Simulation summary

r2SCAN run on LaAu₂Sn₂ (P2₁/m, no. 11) finished: resistivity × MFP, worst axis = 26.6 ×10⁻¹⁶ Ω m²
MACE-MPA-0 (machine-learned potential) run on SrNi4Ga2 (I4/mcm) finished: lowest optical phonon frequency at Γ (imaginary shown as negative) = 53.96 1/cm
r2SCAN run on SrAl₂S₄ (I422, no. 97) finished: theoretical band-gap energy = 4.34 eV
r2SCAN run on AlPO4 (P63mc) finished: atomic volume = 17.5 Å³ per atom; vs experiment: AlPO4 (P3121): volume = 12.86 Å³/atom (diffraction)